formula & method & magnetic order \\
\hline
CoSi2Y (Cmcm, a Pauli paramagnet) & experiment & none \\
FeVO4 (P-1, of the Fe moments, in a helical pattern, at 2 K, by neutron diffraction, on a single crystal, for Fe) & experiment & antiferromagnetic \\